Simulation summary

With hybrid DFT (HSE06), we obtain for Ba8Sb4OF2 in I4/mmm a theoretical minimum direct energy gap of 1.13 eV, a theoretical E_g^SOC of 0.92 eV and a theoretical spin-orbit-corrected direct band-gap energy of 0.92 eV. Calculations on Na2PtSe2 in Cmc2_1 with HSE06+D3 yield a theoretical minimum direct energy gap of 2.47 eV, a D_calc of 6.38 g/cc and an energy relative to competing phases of -47 meV per atom. Calculations on Cs2LiCmCl6 in Fm-3m with hybrid DFT (HSE06) yield a theoretical minimum direct energy gap of 6.10 eV and a theoretical E_g^SOC of 5.61 eV. Calculations on Rb2Mg2O3 in P2_1/c with hybrid DFT (HSE06) yield a theoretical minimum direct energy gap of 4.59 eV and a theoretical E_g^SOC of 4.52 eV. With hybrid DFT (HSE06), we obtain for Tl3PaPu2Se6 in C2/m a theoretical minimum direct energy gap of 0.77 eV. Calculations on GaAl3As4 in P-43m with hybrid DFT (HSE06) yield a theoretical minimum direct energy gap of 2.08 eV, a theoretical E_g^SOC of 1.79 eV and a theoretical spin-orbit-corrected direct band-gap energy of 1.97 eV. As measured, Ga0.25Al0.75As (alloy, F-43m) has a smallest direct gap of 2.42 eV (300 K, Schottky barrier photoresponse) and a band gap of 2.0 eV (300 K, indirect, Schottky barrier photoresponse). Calculations on hexagonal yttrium oxysulphide with r2SCAN0 yield a theoretical minimum direct energy gap of 5.33 eV, a theoretical E_g^SOC of 5.06 eV, a D_calc of 4.93 g/cc and an energy relative to competing phases of -106 meV per atom. When Y2O2S (P-3m1) is measured, the band gap is 4.6 eV and the density is 4.9 g/cm³ (hexagonal). With hybrid DFT (HSE06), we obtain for C5H5CuIN3O in C2/c a theoretical minimum direct energy gap of 1.58 eV, a theoretical E_g^SOC of 1.44 eV and a theoretical spin-orbit-corrected direct band-gap energy of 1.53 eV.